Simulation summary

We ran HSE06 hybrid DFT on rhombohedral Bi2Te3 (R-3m) and found that its calculated minimum direct energy gap is 1.06 eV and its calculated band gap in the presence of spin-orbit coupling is 0.00 eV. In experiments on Bi2Te3 (R-3m), the smallest direct gap is 0.18 eV and the band gap is 0.13 eV (rhombohedral tetradymite, earlier experiments).

When Hf1 Pt1 Sn1 (F-43m) is calculated with DFT (PBEsol), the calculated minimum direct energy gap is 1.87 eV.

When beryllium orthophosphate (R3) is calculated with HSE06 hybrid DFT, the calculated minimum direct energy gap is 8.16 eV.

When HfTcCoSn (F-43m) is calculated with HSE06 hybrid DFT, the calculated minimum direct energy gap is 0.76 eV.

When ErIn(BO3)2 (R-3) is calculated with HSE06 hybrid DFT (remark: 4f levels left out), the calculated minimum direct energy gap is 6.22 eV and the calculated band gap in the presence of spin-orbit coupling is 5.77 eV.

We ran HSE06 hybrid DFT on silver aluminum oxide (P63/mmc) and found that its calculated minimum direct energy gap is 4.09 eV, its calculated band gap in the presence of spin-orbit coupling is 2.87 eV, its theoretical density is 6.28 g/cc and its E_compound − E_competing phases is -32 meV atom⁻¹. In the lab, AgAlO2 (Pna21) shows an optical gap of 2.8 eV (give or take 0.1, at an unstated temperature, by diffuse reflectance, on a powder).

We ran HSE06 hybrid DFT on Fr2NaCmBr6 (Fm-3m) and found that its calculated minimum direct energy gap is 5.34 eV and its calculated band gap in the presence of spin-orbit coupling is 5.04 eV.

When matlockite (lead fluorochloride) (P4/nmm) is calculated with HSE06 hybrid DFT, the calculated minimum direct energy gap is 4.57 eV, the calculated band gap in the presence of spin-orbit coupling is 4.19 eV and the calculated lowest direct energy gap with spin–orbit effects is 4.24 eV. When it is measured, the optical gap is 4.59 eV (single crystal, transmission edge) and the band gap is 5.2 eV (single crystal, reflection spectroscopy).

We ran HSE06 hybrid DFT on F7 K1 Rb2 V2 (I4/mmm) and found that its calculated minimum direct energy gap is 3.40 eV.

When Al1 Ge5 P3 Zn1 (Imm2) is calculated with HSE06 hybrid DFT, the calculated minimum direct energy gap is 0.39 eV.

When lithium tungsten oxide-IV (C2/c) is calculated with HSE06 hybrid DFT, the calculated minimum direct energy gap is 5.34 eV.

When Na4Sr2SiP4 (Cc) is calculated with HSE06 hybrid DFT, the calculated minimum direct energy gap is 1.64 eV.

We ran HSE06 hybrid DFT on Na2 Rb2 S1 Te1 (P4mm) and found that its calculated minimum direct energy gap is 2.88 eV, its calculated band gap in the presence of spin-orbit coupling is 2.61 eV and its calculated lowest direct energy gap with spin–orbit effects is 2.63 eV.

When PbMgI4 (C2/m) is calculated with HSE06 hybrid DFT, the calculated minimum direct energy gap is 3.50 eV, the calculated band gap in the presence of spin-orbit coupling is 2.52 eV and the calculated lowest direct energy gap with spin–orbit effects is 2.72 eV.

When CuZn2F5 (Cmcm) is calculated with r2SCAN0, the calculated minimum direct energy gap is 3.22 eV, the theoretical density is 4.98 g/cc and the E_compound − E_competing phases is 145 meV atom⁻¹.

We ran HSE06 hybrid DFT on scandium(II) iodide (P63mc) and found that its calculated minimum direct energy gap is 1.10 eV.

We ran HSE06+D3 on CuGaSi2P4 (I-42m) and found that its calculated minimum direct energy gap is 1.26 eV, its calculated band gap in the presence of spin-orbit coupling is 1.17 eV, its theoretical density is 3.65 g/cc and its E_compound − E_competing phases is 36 meV atom⁻¹.

When CuCo2(AsO4)2 (P-1) is calculated with HSE06 hybrid DFT, the calculated minimum direct energy gap is 3.29 eV.

We ran r2SCAN0 on Hf3 K2 O8 (P-1) and found that its calculated minimum direct energy gap is 7.01 eV, its theoretical density is 6.16 g/cc and its E_compound − E_competing phases is 119 meV atom⁻¹.

When spinel MnFe2O4 (Fd-3m) is calculated with HSE06 hybrid DFT, the calculated minimum direct energy gap is 1.34 eV.

We ran r2SCAN meta-GGA on K4Ge9O20 (I41/a) and found that its calculated minimum direct energy gap is 4.03 eV.

We ran HSE06 hybrid DFT on Ca1 Mg1 O4 Sn1 (Imma) and found that its calculated minimum direct energy gap is 4.34 eV, its calculated band gap in the presence of spin-orbit coupling is 4.22 eV and its calculated lowest direct energy gap with spin–orbit effects is 4.34 eV.

We ran HSE06 hybrid DFT on Br8 Pa2 Rb1 (P-1) and found that its calculated minimum direct energy gap is 0.81 eV.

When O16 Sr2 Zr7 (R-3) is calculated with HSE06 hybrid DFT, the calculated minimum direct energy gap is 5.89 eV, the theoretical density is 5.62 g/cc and the E_compound − E_competing phases is -8 meV atom⁻¹.

When Co1 H1 O5 P1 Zn1 (P-1) is calculated with HSE06 hybrid DFT, the calculated minimum direct energy gap is 4.43 eV.

When Cu1 Hg1 In1 Mg1 Te4 (I-4) is calculated with HSE06 hybrid DFT, the calculated minimum direct energy gap is 1.27 eV, the calculated band gap in the presence of spin-orbit coupling is 1.01 eV, the theoretical density is 5.84 g/cc and the E_compound − E_competing phases is 12 meV atom⁻¹.

We ran HSE06 hybrid DFT on C12H10N2S2 (P21) and found that its calculated minimum direct energy gap is 3.52 eV and its calculated band gap in the presence of spin-orbit coupling is 3.52 eV.

We ran r2SCANh on geikielite (magnesium metatitanate) and found that its calculated minimum direct energy gap is 5.04 eV. Experiment gives it a band gap of 3.7 eV (298 K).

When elemental phosphorus (C2/m) is calculated with r2SCAN+rVV10, the calculated minimum direct energy gap is 3.17 eV. As measured, P (black phosphorus, Cmce) has a band gap of 0.3 eV (bulk).

When C14H18BrClN2 (P-1) is calculated with HSE06 hybrid DFT, the calculated minimum direct energy gap is 4.80 eV and the calculated band gap in the presence of spin-orbit coupling is 4.80 eV.

When silicon(II) sulfide (Cmc21) is calculated with HSE06 hybrid DFT, the calculated minimum direct energy gap is 0.97 eV and the calculated band gap in the presence of spin-orbit coupling is 0.83 eV.

When Na2 O4 Sn1 Zn1 (Pc) is calculated with HSE06 hybrid DFT, the calculated minimum direct energy gap is 3.47 eV.